Simulation summary

| compound | symmetry | theory | remark | result | measured |
|---|---|---|---|---|---|
| SmCrTeO6 | P-31c | r2SCAN+U | 4f levels left out; 4f moments left out | hydrostatic pressure coefficient of the energy gap 19.6 meV/GPa; calculated slope of Eg versus the natural logarithm of volume -3.02 eV; calculated derivative of the smallest direct gap with respect to ln V -3.10 eV; volume dependence of the magnetic moment, ∂ln m/∂ln V 0.13; inverse volume compressibility 154 GPa | - |
| Rb4Ge(P2S6)2 | C2/c | r2SCAN+rVV10 | - | hydrostatic pressure coefficient of the energy gap -102 meV/GPa; calculated slope of Eg versus the natural logarithm of volume 1.44 eV; calculated derivative of the smallest direct gap with respect to ln V 1.59 eV; inverse volume compressibility 14.2 GPa | - |
| LiSr3IrO6 | C2/c | r²SCAN | - | hydrostatic pressure coefficient of the energy gap -6.5 meV/GPa; calculated slope of Eg versus the natural logarithm of volume 0.69 eV; calculated derivative of the smallest direct gap with respect to ln V 0.53 eV; volume dependence of the magnetic moment, ∂ln m/∂ln V 0.25; inverse volume compressibility 105 GPa | - |
| Ag2ZrTeO6 | R-3 | r²SCAN | - | hydrostatic pressure coefficient of the energy gap 23.8 meV/GPa; calculated slope of Eg versus the natural logarithm of volume -4.24 eV; calculated derivative of the smallest direct gap with respect to ln V -4.31 eV; inverse volume compressibility 178 GPa | - |
| tetradymite (Bi14Te13S8) | R-3 | r2SCAN+rVV10 | - | hydrostatic pressure coefficient of the energy gap -148 meV/GPa; calculated slope of Eg versus the natural logarithm of volume 3.90 eV; calculated derivative of the smallest direct gap with respect to ln V 3.90 eV; inverse volume compressibility 26.3 GPa | - |
| AgCdInSe3 | Cm | r2SCAN+rVV10 | - | hydrostatic pressure coefficient of the energy gap 28.9 meV/GPa; calculated slope of Eg versus the natural logarithm of volume -1.55 eV; calculated derivative of the smallest direct gap with respect to ln V -1.42 eV; inverse volume compressibility 53.5 GPa | - |
| Bi2MnSe4 | C2/m | r2SCAN+rVV10 | - | hydrostatic pressure coefficient of the energy gap -57.5 meV/GPa; calculated slope of Eg versus the natural logarithm of volume 2.08 eV; calculated derivative of the smallest direct gap with respect to ln V 1.23 eV; volume dependence of the magnetic moment, ∂ln m/∂ln V 0.09; inverse volume compressibility 36.1 GPa | - |
| ordered CuGa0.5Al0.5Te2 | I-4 | r2SCAN+rVV10 | - | hydrostatic pressure coefficient of the energy gap 37.4 meV/GPa; calculated slope of Eg versus the natural logarithm of volume -2.18 eV; calculated derivative of the smallest direct gap with respect to ln V -4.37 eV; inverse volume compressibility 58.3 GPa | - |
| ε-Bi2O3 | Pccn | r²SCAN | - | hydrostatic pressure coefficient of the energy gap 63.7 meV/GPa; calculated slope of Eg versus the natural logarithm of volume -1.41 eV; calculated derivative of the smallest direct gap with respect to ln V -1.41 eV; inverse volume compressibility 22.1 GPa | Bi2O3 (alpha, monoclinic, P21/c): bulk modulus = 85.4 GPa (powder, 300 K, high-pressure synchrotron XRD) |
| MgB2C2 | Pnnm | r²SCAN | - | hydrostatic pressure coefficient of the energy gap -33.0 meV/GPa; calculated slope of Eg versus the natural logarithm of volume 4.04 eV; calculated derivative of the smallest direct gap with respect to ln V 0.39 eV; inverse volume compressibility 123 GPa | - |
| YAB (YAl3(BO3)4) | R32 | r²SCAN | - | hydrostatic pressure coefficient of the energy gap 15.2 meV/GPa; calculated slope of Eg versus the natural logarithm of volume -2.98 eV; calculated derivative of the smallest direct gap with respect to ln V -2.91 eV; inverse volume compressibility 196 GPa | - |
| Ca2B2O5 | P21/c | r²SCAN | - | hydrostatic pressure coefficient of the energy gap 51.2 meV/GPa; calculated slope of Eg versus the natural logarithm of volume -4.60 eV; calculated derivative of the smallest direct gap with respect to ln V -4.67 eV; inverse volume compressibility 89.7 GPa | - |
| Pb2TeO5 | C2/c | r²SCAN | - | hydrostatic pressure coefficient of the energy gap 2.8 meV/GPa; calculated slope of Eg versus the natural logarithm of volume -0.22 eV; calculated derivative of the smallest direct gap with respect to ln V -0.23 eV; inverse volume compressibility 78.1 GPa | - |
| C24H22Cl2CoN6O2 | P-1 | r2SCAN+rVV10 | - | hydrostatic pressure coefficient of the energy gap -61.2 meV/GPa; calculated slope of Eg versus the natural logarithm of volume 0.68 eV; calculated derivative of the smallest direct gap with respect to ln V 0.73 eV; volume dependence of the magnetic moment, ∂ln m/∂ln V 0.01; inverse volume compressibility 11.2 GPa | - |
| trigonal K2GeF6 | - | r²SCAN | - | hydrostatic pressure coefficient of the energy gap 89.9 meV/GPa; calculated slope of Eg versus the natural logarithm of volume -3.03 eV; calculated derivative of the smallest direct gap with respect to ln V -2.91 eV; inverse volume compressibility 33.7 GPa | - |
| RhNbO4 | I41md | r²SCAN | - | hydrostatic pressure coefficient of the energy gap 3.5 meV/GPa; calculated slope of Eg versus the natural logarithm of volume -0.84 eV; calculated derivative of the smallest direct gap with respect to ln V -0.74 eV; inverse volume compressibility 241 GPa | - |
| RbBi | P21/c | r2SCAN+rVV10 | - | hydrostatic pressure coefficient of the energy gap 52.7 meV/GPa; calculated slope of Eg versus the natural logarithm of volume -0.63 eV; calculated derivative of the smallest direct gap with respect to ln V -1.40 eV; inverse volume compressibility 11.9 GPa | - |
| Sr2GaMoO6 | P21/c | r2SCAN+U | - | hydrostatic pressure coefficient of the energy gap -7.1 meV/GPa; calculated slope of Eg versus the natural logarithm of volume 1.24 eV; volume dependence of the magnetic moment, ∂ln m/∂ln V 0.30; inverse volume compressibility 175 GPa | - |
| CuNi2SbO6 | R3 | r2SCAN+U | - | hydrostatic pressure coefficient of the energy gap 2.6 meV/GPa; calculated slope of Eg versus the natural logarithm of volume -0.49 eV; calculated derivative of the smallest direct gap with respect to ln V -0.52 eV; volume dependence of the magnetic moment, ∂ln m/∂ln V 0.11; inverse volume compressibility 191 GPa | - |
| Sr3Sn2As4 | C2/c | r2SCAN+rVV10 | - | hydrostatic pressure coefficient of the energy gap -64.8 meV/GPa; calculated slope of Eg versus the natural logarithm of volume 2.76 eV; calculated derivative of the smallest direct gap with respect to ln V 2.76 eV; inverse volume compressibility 42.6 GPa | - |
| Pb2In(PO4)(P2O7) | P21/c | r²SCAN | - | hydrostatic pressure coefficient of the energy gap 19.8 meV/GPa; calculated slope of Eg versus the natural logarithm of volume -1.09 eV; inverse volume compressibility 55.1 GPa | - |
| NaSb5O8 | P-1 | r²SCAN | - | hydrostatic pressure coefficient of the energy gap -5.0 meV/GPa; calculated slope of Eg versus the natural logarithm of volume 0.10 eV; calculated derivative of the smallest direct gap with respect to ln V 0.11 eV; inverse volume compressibility 19.4 GPa | - |
| LaAlTe3 | C2/m | r2SCAN+rVV10 | - | hydrostatic pressure coefficient of the energy gap -49.9 meV/GPa; calculated slope of Eg versus the natural logarithm of volume 2.07 eV; calculated derivative of the smallest direct gap with respect to ln V 2.11 eV; inverse volume compressibility 41.5 GPa | - |
| Fe3(SO4)4·2H2O | P21/c | r2SCAN+U | - | hydrostatic pressure coefficient of the energy gap -0.1 meV/GPa; calculated slope of Eg versus the natural logarithm of volume 0.00 eV; calculated derivative of the smallest direct gap with respect to ln V 0.00 eV; volume dependence of the magnetic moment, ∂ln m/∂ln V 0.01; inverse volume compressibility 54.1 GPa | - |
| MgNiTi2O6 | R3 | r2SCAN+U | - | hydrostatic pressure coefficient of the energy gap -4.2 meV/GPa; calculated slope of Eg versus the natural logarithm of volume 0.79 eV; calculated derivative of the smallest direct gap with respect to ln V 0.79 eV; volume dependence of the magnetic moment, ∂ln m/∂ln V 0.04; inverse volume compressibility 188 GPa | - |
| FePO4 | Cmcm | r2SCAN+U | - | hydrostatic pressure coefficient of the energy gap 0.1 meV/GPa; calculated slope of Eg versus the natural logarithm of volume -0.01 eV; calculated derivative of the smallest direct gap with respect to ln V -0.01 eV; volume dependence of the magnetic moment, ∂ln m/∂ln V 0.07; inverse volume compressibility 104 GPa | bulk modulus = 104 GPa (high-pressure neutron powder diffraction) |
| IrTa(PO4)3 | P1 | r²SCAN | - | hydrostatic pressure coefficient of the energy gap -8.2 meV/GPa; calculated slope of Eg versus the natural logarithm of volume 0.53 eV; calculated derivative of the smallest direct gap with respect to ln V -0.30 eV; volume dependence of the magnetic moment, ∂ln m/∂ln V 0.01; inverse volume compressibility 65.0 GPa | - |
| La2NSeF | C2/m | r²SCAN | - | hydrostatic pressure coefficient of the energy gap 27.2 meV/GPa; calculated slope of Eg versus the natural logarithm of volume -1.63 eV; inverse volume compressibility 59.8 GPa | - |
| DyMoO4F | P21/c | r²SCAN | 4f levels left out | hydrostatic pressure coefficient of the energy gap 4.8 meV/GPa; calculated slope of Eg versus the natural logarithm of volume -0.45 eV; calculated derivative of the smallest direct gap with respect to ln V -0.43 eV; inverse volume compressibility 93.7 GPa | - |
| Mg2AuAlSe4 | I-42m | r2SCAN+rVV10 | - | hydrostatic pressure coefficient of the energy gap 68.9 meV/GPa; calculated slope of Eg versus the natural logarithm of volume -4.09 eV; calculated derivative of the smallest direct gap with respect to ln V -4.04 eV; inverse volume compressibility 59.3 GPa | - |
| RbBaNbS4 | P21/m | r2SCAN+rVV10 | - | hydrostatic pressure coefficient of the energy gap -40.5 meV/GPa; calculated slope of Eg versus the natural logarithm of volume 0.71 eV; calculated derivative of the smallest direct gap with respect to ln V 0.17 eV; inverse volume compressibility 17.5 GPa | - |
| Sr9Sn3O2 | P-3m1 | r²SCAN | - | hydrostatic pressure coefficient of the energy gap -36.5 meV/GPa; calculated slope of Eg versus the natural logarithm of volume 1.40 eV; calculated derivative of the smallest direct gap with respect to ln V 1.70 eV; inverse volume compressibility 38.4 GPa | - |